{"formula": "orthorhombic InGaB2N4", "sg": "Amm2", "xc": "PET-MAD-S 1.6 (machine-learned potential)", "energy of formation [eV/atom]": -0.33}
{"formula": "orthorhombic indium iridium sulfide In3Ir5S12", "sg": "Imma", "xc": "r²SCAN+rVV10", "energy of formation [eV/atom]": -0.58}
{"formula": "orthorhombic AlSiCN", "sg": "Pmn21", "xc": "r2SCAN meta-GGA", "energy of formation [eV/atom]": -0.91}
{"formula": "MnPd3Al4", "sg": "P4/mmm", "xc": "HSE06 hybrid DFT", "remark": "doubtful: it includes the strain energy of another functional's geometry", "energy of formation [eV/atom]": -0.76}
{"formula": "rhombohedral Sr-Cu-Al compound Sr2CuAl", "sg": "R3m", "xc": "r²SCAN+rVV10", "energy of formation [eV/atom]": -0.12}
{"formula": "cubic sodium calcium yttrium selenide Na3CaYSe4", "sg": "P-43m", "xc": "DFT (PBEsol)", "energy of formation [eV/atom]": -1.23}
{"formula": "MgHf3Ir2NiIn2", "sg": "Amm2", "xc": "rVV10", "remark": "doubtful: it includes the strain energy of another functional's geometry", "energy of formation [eV/atom]": -0.51}
{"formula": "triclinic lithium manganese palladium oxide Li8Mn2Pd2O11", "sg": "P1", "xc": "r²SCAN+U", "energy of formation [eV/atom]": -1.82}
{"formula": "hexagonal Hf4C2GeZn", "sg": "P-6m2", "xc": "PET-MAD-S 1.6 (machine-learned potential)", "energy of formation [eV/atom]": -0.80}
{"formula": "trigonal francium lanthanum niobium oxide Fr3LaNb2O8", "sg": "P-3m1", "xc": "r2SCAN meta-GGA", "energy of formation [eV/atom]": -2.78}
{"formula": "monoclinic La-Co-Rh-Ni compound La2CoRh2Ni", "sg": "C2/m", "xc": "DFT (PBEsol)", "energy of formation [eV/atom]": -0.45}
{"formula": "monoclinic zirconium tantalum niobium silicide ZrTa2NbSi2", "sg": "Cm", "xc": "DFT-LDA", "remark": "doubtful: it includes the strain energy of another functional's geometry", "energy of formation [eV/atom]": -0.62}
{"formula": "monoclinic PbSi4O9", "sg": "C2", "xc": "r2SCAN meta-GGA", "energy of formation [eV/atom]": -2.72}
{"formula": "Heusler Ru2MnGa", "sg": "Fm-3m", "xc": "revTPSS", "energy of formation [eV/atom]": -0.33}
{"formula": "orthorhombic Hf-Pd compound HfPd", "sg": "Cmcm", "xc": "r²SCAN+rVV10", "energy of formation [eV/atom]": -0.69, "observed": "formation enthalpy = -134.8 kJ/mol (high-temperature mixing calorimetry at 1400 K)"}
{"formula": "orthorhombic barium gallium oxide Ba4Ga6O13", "sg": "Iba2", "xc": "HSE06 hybrid DFT", "energy of formation [eV/atom]": -2.25}
{"formula": "hexagonal Ti-Ag-Ga compound TiAg2Ga", "sg": "P63/mmc", "xc": "SevenNet-l3i5 (machine-learned potential)", "energy of formation [eV/atom]": 0.03}
{"formula": "Sr2PtAu", "sg": "P4/mmm", "xc": "r2SCAN meta-GGA", "energy of formation [eV/atom]": -0.81}
{"formula": "BaZn2AlSi", "sg": "Imm2", "xc": "r2SCAN meta-GGA", "energy of formation [eV/atom]": -0.32}
{"formula": "tetragonal Y-Zn-Ga compound YZn3Ga4", "sg": "P4/mmm", "xc": "DFT-LDA", "remark": "doubtful: it includes the strain energy of another functional's geometry", "energy of formation [eV/atom]": -0.20}
{"formula": "Mg2Ag", "sg": "Fd-3m", "xc": "r2SCAN meta-GGA", "energy of formation [eV/atom]": -0.16}
{"formula": "tetragonal magnesium cadmium zinc selenide MgCd2ZnSe4", "sg": "P-42m", "xc": "HSE06 hybrid DFT", "energy of formation [eV/atom]": -0.95}
{"formula": "rhombohedral barium tantalum vanadium oxide BaTa2V2O11", "sg": "R-3m", "xc": "r2SCAN meta-GGA", "energy of formation [eV/atom]": -2.99}
{"formula": "tetragonal aluminum tantalum oxide AlTaO4", "sg": "I41/a", "xc": "r2SCAN meta-GGA", "energy of formation [eV/atom]": -3.15}